How well do first-principles methods describe Pb2O3 (P21/c)?

Formation energy
- measured: -491.7 kJ/mol, or -1.019 eV/atom (formation enthalpy, 298 K)
- calculated, r2SCANh: -1.058 eV/atom
- calculated, HSE06: -0.873 eV/atom
- calculated, vdW-DF-cx: -1.032 eV/atom
- calculated, LDA: -1.207 eV/atom
- calculated, r2SCAN+D4: -1.143 eV/atom
- calculated, r2SCAN+D3: -1.13 eV/atom
- calculated, r2SCAN: -1.097 eV/atom
- calculated, HSE06+D3: -0.932 eV/atom
- calculated, PBEsol: -1.007 eV/atom
- calculated, r2SCAN+rVV10: -1.153 eV/atom
- calculated, PBE: -0.94 eV/atom
- calculated, RPBE: -0.814 eV/atom
- calculated, rVV10: -1.118 eV/atom
- calculated, HSEsol: -0.935 eV/atom

Density
- measured: 10.05 g/cm³ (monoclinic)
- measured: 9.95 g/cm³ (monoclinic)
- calculated, PBEsol: 9.95 g/cm³
- calculated, r2SCAN: 9.82 g/cm³
- calculated, HSE06: 9.84 g/cm³
- calculated, r2SCAN+rVV10: 10.01 g/cm³
- calculated, PBE: 9.425 g/cm³

Heat capacity at 300 K
- measured: 107.7 J/(mol K) (heat capacity, 298.15 K)
- measured: 107.6 J/(mol K) (heat capacity, 298 K)
- measured: 104.9 J/(mol K) (heat capacity, 298.15 K)
- calculated, r2SCAN: 108 J/(K mol Pb2O3)

Static dielectric constant
- measured: 15 (powder, 300 K, dielectric measurement)
- calculated, r2SCAN: 26.04

Volume
- measured: 15.28 Å³/atom (diffraction)
- calculated, HSE06: 15.61 Å³/atom
- calculated, RPBE: 17.09 Å³/atom
- calculated, PBE: 16.31 Å³/atom
- calculated, PBE0: 15.58 Å³/atom
- calculated, rVV10: 16.25 Å³/atom
- calculated, PBEsol: 15.43 Å³/atom
- calculated, r2SCAN: 15.63 Å³/atom
- calculated, rev-vdW-DF2: 15.82 Å³/atom
- calculated, revPBE+D3: 15.78 Å³/atom
- calculated, SCAN: 15.53 Å³/atom
- calculated, AM05: 15.68 Å³/atom
- calculated, LDA: 14.89 Å³/atom
- calculated, optB86b-vdW: 15.73 Å³/atom
- calculated, BLYP: 17.21 Å³/atom